First-principles data

Within DFT-r2SCAN, GaEu3O6 (#36) (300 K) is found to have a cubic-to-harmonic force ratio in percent at classical thermal displacements of 18, a four-phonon share of heat-carrying phonon scattering in per cent of 4 and a wave-like tunneling share of κL in percent of 6.
indium orthophosphate (#82) was studied in DFT-PBEsol (remark: without LO-TO splitting), where its top zone-centre optical mode equals 1012 cm⁻¹.
C11H14CuN4O7 (#2) was studied in r²SCAN+rVV10, where its copper electric field gradient (Vzz) equals -7.85 ×10²¹ V/m², its quadrupole asymmetry parameter for copper equals 0.62, its Cu quadrupolar coupling magnitude equals 41.8 MHz and its highest Cu NQR frequency equals 22.2 MHz.
Within DFT-HSE06, Ag5PdF8 (I-4) is found to have a maximum absolute site-projected moment within Ag spheres of 0.57 μB.
Within DFT-r2SCAN, Ta4LaN6 (#63) is found to have an interband contribution to ε2 at 0.5 eV of 21, an interband contribution to ε2 at 0.75 eV of 14, an interband contribution to ε2 at 1 eV of 13, an interband contribution to ε2 at 1.25 eV of 16, an interband contribution to ε2 at 1.5 eV of 28 and an interband contribution to ε2 at 2 eV of 19.
A random alloy of Mo0.75Pt0.25S2 (R3m) was studied in r²SCAN+rVV10 (remark: The cell didn't keep the structure that is given, since its atoms lie 0.32 Å (rms) from their sites, so its values are those of a distorted form), where its formation energy per atom equals -0.67 eV atom⁻¹.
A vanadium atom occupying a Ge lattice site in rutile germanium(IV) oxide (#136) (site fraction 1/8) was studied in DD-PBE0, where its calculated largest spacing between adjacent energy levels near the Fermi level equals 4.000 eV, its calculated E_gap (HOMO-LUMO) equals 4.000 eV, its total magnetization of the cell equals 1 μB and its maximum local spin moment equals 0.873 μB. When undoped GeO2 (rutile, P42/mnm) is measured, the band gap is 4.68 eV (10 K, optical absorption).
An Ag atom occupying a Zr lattice site in m-zirconium(IV) oxide was studied in DFT-HSE06, where its FWHM at 300 K of the luminescence from hole capture by a centre of charge -3 equals 0.66 eV.
Ca4P6N12S (I-43m) was studied in DFT-r2SCAN, where its mean longitudinal optical phonon energy equals 61 meV.
NaRbO(100) surface (#129) (film 4.0 angstroms in thickness) was studied in DFT-r2SCAN, where its calculated minimum direct band gap equals 1.015 eV.
Within r²SCAN+rVV10, YPoI (#59) is found to have an yttrium electric field gradient (Vzz) of 2.81 ×10²¹ V/m², a quadrupole asymmetry parameter for yttrium of 0.18, a polonium electric field gradient (Vzz) of 7.47 ×10²¹ V/m², a quadrupole asymmetry parameter for polonium of 0.63, an iodine electric field gradient (Vzz) of -16.0 ×10²¹ V/m² and a quadrupole asymmetry parameter for iodine of 0.19.
InMg2Ba (#129) was studied in DFT-r2SCAN, where its formation energy per atom equals -0.24 eV atom⁻¹.